rhombohedral Ti2CS (space group R3m, rhombohedral) by RPA@r²SCAN → enthalpy of formation -1.35 eV per atom
tetragonal V2Rh3Zn (space group P4/mmm, tetragonal) by r²SCAN → average spin moment per V atom including induced moments 0.99 Bohr magnetons
NaInS2(10-14) on a BaSnO3(110) substrate by r²SCAN+rVV10 → work per unit area to separate the interface into two free surfaces 0.785 J/m2, closest atomic contact across the interface 2.17 Å, interface dipole 0.284 eV
rhombohedral LiMgHf2Ir2AlSn (space group R3m, rhombohedral), (11-20) face by r²SCAN → E_surf 1.74 J/m2
trigonal barium disilicide, at 2 GPa by HSE03 → volume per atom 24.5 Å3/atom; vs lab value: BaSi2 (P-3m1) at ambient pressure: volume = 25.20 Å³/atom (diffraction)
1T-tantalum disulfide by rVV10 → minimum optical phonon frequency ω_min at the Γ point (imaginary modes negative) 206.0 cm^-1
hexagonal Sc3As2Bi (space group P6_3/mmc, hexagonal) by TASK → calculated bandgap energy 0.00 eV
rhombohedral Cm6HfO12 (space group R-3, rhombohedral), temperature: 300 K by r²SCAN → heat-carrier mean free path (median) 76 nm, median group velocity of heat-carrying phonons 2.3 km s⁻¹, median lifetime of the phonons responsible for heat conduction 28 ps
trigonal Li3PrSb2 (space group P-3m1, trigonal) by r²SCAN + spin-orbit coupling (remark: The undoped crystal's own electrons and holes change the coefficient by 10 μV/K or more up to 10¹⁹ per cm³ at 300 K, up to 10²⁰ at 600 K and up to 10²⁰ at 900 K, and the second set's often at heavier doping and lower temperature too. Those values, of which some even have their sign reversed, hang on the overlap, and on giving electrons and holes the same relaxation time. r2SCAN can close a real gap. In the DFT code and without spin-orbit coupling, HSE06 gives these bands a gap of 0.07 eV) → intrinsic a-axis conductivity per unit relaxation time (σa/τ) at T = 300 K 5.4 ×10¹⁸ per Ω m s, intrinsic a-axis conductivity per unit relaxation time (σa/τ) at T = 600 K 8.4 ×10¹⁸ per Ω m s, intrinsic a-axis conductivity per unit relaxation time (σa/τ) at T = 900 K 13 ×10¹⁸ per Ω m s, σcc/τ at zero doping and T = 300 K 9.2 ×10¹⁸ per Ω m s, σcc/τ at zero doping and T = 600 K 12 ×10¹⁸ per Ω m s, σcc/τ at zero doping and T = 900 K 16 ×10¹⁸ per Ω m s
triclinic Zr4O5N2 (space group P1, triclinic) by r²SCAN → energy spacing of the two uppermost valence bands 0.14 eV
Cu2ZnGeS3Te (space group Cm), neutral Zn-on-Te antisite, 32-atom cell, from the pure elements by LDA (remark: doubtful: it includes the strain energy of another functional's geometry) → energy of formation 1.68 eV
rhombohedral Mo6SbS8 (space group R-3, rhombohedral), Sb-121 Mossbauer data by r²SCAN → Sb isomer shift relative to InSb -7.66 mm/s, Sb quadrupole coupling constant 0.34 mm/s, electric field gradient (EFG) Vzz at antimony nuclei -0.78 ×10²¹ V/m², EFG asymmetry (Sb) 0.00